- Cu2InAlSe2S2 in P1, holes: r2SCAN with spin–orbit coupling (remark: The undoped crystal's own electrons and holes change the coefficient by 10 μV/K or more up to 10¹⁸ per cm³ at 900 K, and the second set's often at heavier doping and lower temperature too. Those values hang on the gap, and on giving electrons and holes the same relaxation time. r2SCAN usually makes a gap too narrow. HSE06 gives these bands a gap of 1.71 eV) absolute Seebeck coefficient S(T = 900 K) at doping level N = 1e+18 cm⁻³ 422 uV/K, absolute Seebeck coefficient S(T = 900 K) at doping level N = 1e+19 cm⁻³ 567 uV/K, absolute Seebeck coefficient S(T = 900 K) at doping level N = 1e+20 cm⁻³ 376 uV/K, absolute Seebeck coefficient S(T = 900 K) at doping level N = 1e+21 cm⁻³ 195 uV/K
- trigonal AlAsSiS in P3m1: r2SCAN+D3(BJ) reciprocal of the direction-averaged inverse hole effective mass 0.497 m_0, median energy of optical excitations 5.173 eV
- orthorhombic calcium indium oxide (CaIn2O4) in Pnma, hole-type charge carriers: HSE06 with spin–orbit coupling absolute Seebeck coefficient S(T = 900 K) at doping level N = 1e+18 cm⁻³ 865 uV/K, absolute Seebeck coefficient S(T = 900 K) at doping level N = 1e+19 cm⁻³ 667 uV/K, absolute Seebeck coefficient S(T = 900 K) at doping level N = 1e+20 cm⁻³ 469 uV/K, absolute Seebeck coefficient S(T = 900 K) at doping level N = 1e+21 cm⁻³ 270 uV/K
- monoclinic Sr8RhPdAu2 in P2/m: r2SCAN (remark: metallic, and in good metals electrons carry most of the heat) ratio of bulk to shear moduli (K/G) 2.24, longitudinal wave speed cL 2.85 km/s, transverse elastic wave velocity vt 1.51 km/s, average sound speed v_avg 1.68 km/s, Debye temperature (ΘD) 147 K, lower limit of lattice thermal conductivity 0.28 W/m·K
- rhombohedral BeHgCd2S4 in R3m, keeping the BeHgZn2S4 lattice: r2SCAN calculated min. direct gap 1.524 eV
- tetragonal Ni3Zn5 in I4/mmm: r2SCAN first-neighbor distance r(Ni–Zn) 2.48 Å, smallest zinc–zinc separation d_min 2.62 Å
- triclinic HgCd2PuO6 in P1: r2SCAN+U number of electrons in occupied 5f states per Pu atom 4.7, centroid of the occupied Pu 5f PDOS (E_VBM = 0) -2.11 eV, number of electrons in occupied 2p states per O atom 4.8, centroid of the occupied O 2p PDOS (E_VBM = 0) -2.71 eV
- tetragonal dipotassium tellurate (K2TeO4) in I-42m: PBEsol average volume per atom 26.1 A^3/atom [observed: K2TeO4 (Pnma): volume = 18.52 Å³/atom (diffraction)]